Simulation summary

We ran vdW-DF3-opt2 on Fe2SiO4 (Pnma) and found that its spin moment of Fe is 3.36 μB. In experiments on Fe2SiO4 (Pnma), the ordered moment is 3.88 μB (fayalite, for Fe, 10 K, M1 site, canted, neutron diffraction).
We ran GGA-PBEsol on Bi2Fe4O9 (Pbam) and found that its spin moment of Fe is 3.38 μB and its spin moment of O is 0.32 μB. Measurements on Bi2Fe4O9 (Pbam) find an ordered moment of 3.52 μB (single crystal, for Fe, 15 K, single-crystal neutron diffraction).
When FeK$_{2}$Ge$_{3}$Se$_{8}$ (P2$_{1}$, No. 4) is calculated with PBE+D3 (remark: D3 may have made this false), the spin moment of Fe is 3.06 μB.
We ran LDA on Fe$_{2}$As (P4/nmm, No. 129) and found that its spin moment of Fe is 1.73 μB. When it is measured, the ordered moment is 1.28 μB (Cu2Sb type, for Fe, site M(I)).
When Fe7C3 (Pnma) is calculated with revPBE+D3, the spin moment of Fe is 1.84 μB.
We ran BEEF-vdW on wolframite-type WFeO$_{4}$ and found that its spin moment of Fe is 3.37 μB. Measurements on WFeO4 (P2/c) find an ordered moment of 4.75 μB (for Fe, 30 K, neutron powder diffraction).
When FeCuSe$_{2}$ (P$\bar{4}$2m, No. 111) is calculated with r²SCAN0, the spin moment of Fe is 3.79 μB.
We ran BLYP on perovskite FeDyO$_{3}$ (remark: 4f moments left out) and found that its spin moment of Fe is 3.53 μB.